Pt$_4$W [I4/m, tetragonal] was studied in DFT (r2SCAN), where its shortest Pt–Pt distance equals 2.74 Å and its closest W–Pt contact distance equals 2.75 Å.

Within DFT (r2SCAN), CaGe$_2$Pt$_5$ [Immm, orthorhombic] is found to have a heat of formation of -0.67 eV per atom.

AcCeNa$_2$Se$_4$ [P2/m, monoclinic] was studied in r2SCAN+rVV10, where its effective mass of electrons along the crystallographic b axis equals 9.1 m0 and its electron m* (∥ c) equals 23 m0.

Within DFT (r2SCAN), YScMn2Si2 [P4mm] is found to have a principal component of the electric field gradient at the manganese site of 0.58 ×10²¹ V/m², an electric field gradient asymmetry η at the manganese nucleus of 0.80, an unsigned quadrupole coupling constant (QCC) of Mn of 4.67 MHz and a highest NQR transition frequency for Mn of 1.28 MHz.

Within MS-PBEl, Au$_3$Cu [Pmm2, orthorhombic] is found to have a calculated bandgap of 0.00 eV. When Au3Cu (ordered L1_2, Pm-3m) is measured, the band gap is 0 eV (metallic, no gap).

Within DFT (r2SCAN), Al$_4$CaPt [Cmcm, orthorhombic] is found to have a Re ε$_r$ at 633 nm wavelength of -4.6 and an optical dielectric constant (imaginary part, 633 nm) of 19.

Within r2SCAN+U, triclinic NiO$_6$V$_2$ is found to have a bulk modulus K of 108 GPa.

AsCsGaH [P3m1, trigonal] was studied in r2SCAN+rVV10, where its per-atom electron population of the occupied Cs(5p) states equals 5.9, its centre of gravity of the occupied Cs 5p states with respect to the top of the valence band equals -8.87 eV, its per-atom electron population of the occupied Ga(4s) states equals 1.0, its centre of gravity of the occupied Ga 4s states with respect to the top of the valence band equals -6.62 eV, its per-atom electron population of the occupied Ga(4p) states equals 2.0 and its per-atom electron population of the occupied As(4s) states equals 1.5.

Within DFT (r2SCAN), Zr2Ti5Co2Zn [P4/mbm] is found to have a magnetic moment at the Co site of -0.13 μ_B.

Within DFT (r2SCAN), Zr4MnGa3 [Pmm2] is found to have a logarithmic derivative of the magnetic moment with respect to volume of 1.11 and a hydrostatic bulk modulus of 110 GPa.

Pd$_9$Sc$_2$Ti [P4/mmm, tetragonal] was studied in DFT (r2SCAN), where its principal component of the electric field gradient at the scandium site equals 0.19 ×10²¹ V/m², its electric field gradient asymmetry η at the scandium nucleus equals 0.00, its unsigned quadrupole coupling constant (QCC) of Sc equals 1.03 MHz, its highest NQR transition frequency for Sc equals 0.222 MHz, its principal component of the electric field gradient at the titanium site equals -0.43 ×10²¹ V/m² and its electric field gradient asymmetry η at the titanium nucleus equals 0.00.

Within r2SCAN+rVV10, the (110) facet of Br$_3$CsCu$_2$ [Cmcm, orthorhombic] (outermost layer Br, subsurface Cs, from the bulk band edges) is found to have an E$_{vac}$ − E$_{VBM}$ of 4.32 eV.

The 189Os Mössbauer spectrum of C$_{10}$H$_{10}$Cl$_6$N$_2$Os [Ibam, orthorhombic] was studied in r2SCAN+rVV10, where its δ(Os) relative to the ¹⁸⁹Ir source equals 0.94 mm/s.

CaMn(SO4)2 [P-3m1] was studied in r2SCAN+U, where its per-atom electron population of the occupied Mn(3d) states equals 5.1, its centre of gravity of the occupied Mn 3d states with respect to the top of the valence band equals -1.74 eV, its per-atom electron population of the occupied S(3p) states equals 1.2, its centre of gravity of the occupied S 3p states with respect to the top of the valence band equals -6.85 eV, its per-atom electron population of the occupied O(2p) states equals 5.0 and its centre of gravity of the occupied O 2p states with respect to the top of the valence band equals -3.61 eV.

Within HISS, AgBiCa [P6$_3$mc, hexagonal] is found to have a calculated minimum direct energy gap of 0.305 eV.

FeO$_6$OsSr$_2$ [Fm$\bar{3}$m, cubic] was studied in r2SCAN+U (remark: has imaginary modes), where its largest imaginary phonon frequency equals -128 cm^-1 and its highest phonon frequency ω$_{max}$ equals 815 cm^-1.

Within DFT (r2SCAN), AuMnPd [Cm, monoclinic] is found to have a mean Bader atomic volume of manganese of 11.1 Å3, a mean Bader atomic volume of palladium of 16.9 Å3 and a mean Bader atomic volume of gold of 19.3 Å3.

melt-quenched amorphous silicon lanthanum aluminum oxynitride (La/(Si+La+Al) = 0.19, Al/(Si+La+Al) = 0.14, N/(N+O) = 0.6) was studied in r2SCAN+rVV10 (remark: a learned potential made the glass), where its harmonic heat capacity at 100 K equals 0.178 J/g·K, its harmonic heat capacity at 150 K equals 0.288 J/g·K, its harmonic heat capacity at 200 K equals 0.384 J/g·K, its harmonic heat capacity at 250 K equals 0.465 J/g·K, its harmonic heat capacity at 300 K equals 0.532 J/g·K and its harmonic heat capacity at 400 K equals 0.630 J/g·K.

C on O's site next to a vacancy of O in α-quartz SiO2 [P3221] was studied in PBE0 (remark: C_O–v_O(0) has rearranged away from the named sites; C_O–v_O(-1) has rearranged away from the named sites), where its (−/0) CTL above the VBM equals 4.78 eV.

BiMnO$_4$ [I4$_1$/amd, tetragonal] was studied in r2SCAN+U, where its heat of formation equals -1.37 eV per atom.

Br$_2$DyErSe$_2$ [Pmm2, orthorhombic] was studied in r2SCAN+rVV10 shifted to the HSE06 gap, where its long-wavelength refractive index equals 2.23, its optical dielectric constant equals 4.95, its refractive index at 589 nm equals 2.34, its long-wavelength refractive-index anisotropy equals 0.187, its birefringence (λ = 589 nm) equals 0.255 and its ν$_d$ equals 14.

SrCa2O3 [P-3m1] (at 600 K) was studied in DFT (r2SCAN), where its frequency at 50% cumulative lattice thermal conductivity for 100 nm grains equals 118 cm^-1 and its frequency at 90% cumulative lattice thermal conductivity for 100 nm grains equals 302 cm^-1.

Within r2SCAN+U, O$_3$SrU [Pnma, orthorhombic] is found to have a Pugh's ratio B/G of 2.56, a speed of longitudinal sound waves of 4.95 km/s, a shear-wave speed c$_s$ of 2.51 km/s, an average sound velocity of 2.81 km/s, a Debye temperature T$_D$ of 332 K and a minimum lattice thermal conductivity of 0.87 W/m·K.

Within PET-OMat-S+D3(BJ) (machine-learned potential), Cl$_2$SSr$_2$ [R$\bar{3}$m, rhombohedral] is found to have a lowest zone-center optical phonon frequency (negative if imaginary) of 70.53 cm^-1, a lattice thermal conductivity at 300 K, averaged over x, y and z of 2.884 W/m·K, a lattice thermal conductivity perpendicular to the c axis at 300 K of 3.799 W/m·K, a κ$_L$ along the c axis at 300 K of 1.054 W/m·K and an average κ$_L$ at 300 K (isotopically pure) of 2.903 W/m·K.

B$_2$V$_3$ [P4/mbm, tetragonal] was studied in DFT (r2SCAN), where its Tc with μ* = 0.10 equals 0.00 K and its Tc with μ* = 0.16 equals 0.00 K.

Within r2SCAN+rVV10, Br$_7$In$_3$Pa [Cm, monoclinic] is found to have a calculated minimum vertical gap between the valence and conduction bands of 1.02 eV and a calculated SOC-corrected band gap of 0.80 eV.

Within PET-MAD-S 1.6+D3(BJ) (machine-learned potential), O$_4$TaY [I4$_1$/amd, tetragonal] is found to have a bulk modulus K of 138 GPa.

Within DFT (r2SCAN), ClLi [P6$_3$mc, hexagonal] (remark: without LO-TO splitting) is found to have a highest-frequency Γ mode without LO–TO splitting of 375 cm^-1. In the lab, ClLi (Fm-3m) shows a highest zone-centre phonon of 201 cm⁻¹ (film, far-infrared transmission).

Within DFT (r2SCAN), Cd3BeO4 [Pmn21] (at 600 K) is found to have a κ$_{ph}$ ∥ a of 2.4 W/m·K, a κ$_L$ along b of 1.9 W/m·K and a LTC along the c-axis of 2.8 W/m·K.

Within r2SCAN+rVV10 shifted to the HSE06 gap, Br$_8$Cd$_2$CsSc [C2/m, monoclinic] is found to have a refractive index n$_b$ at 589 nm of 1.91, a n(589 nm) at 25° from the a axis of 1.92 and a 589 nm refractive index for polarization 13° off the c-axis of 1.96.

Within r2SCAN+U, Cr$_2$Cu$_3$O$_8$ [P$\bar{1}$, triclinic] is found to have a mean Bader atomic volume of copper of 10.5 Å3, a mean Bader atomic volume of chromium of 7.3 Å3 and a mean Bader atomic volume of oxygen of 13.4 Å3.

Within hybrid DFT (HSE06), CaNb$_2$O$_6$ [Pm$\bar{3}$, cubic] is found to have a V/N of 13.0 Å³ per atom. Measurements on CaNb2O6 (Pbcn) find a volume of 12.41 Å³/atom (diffraction).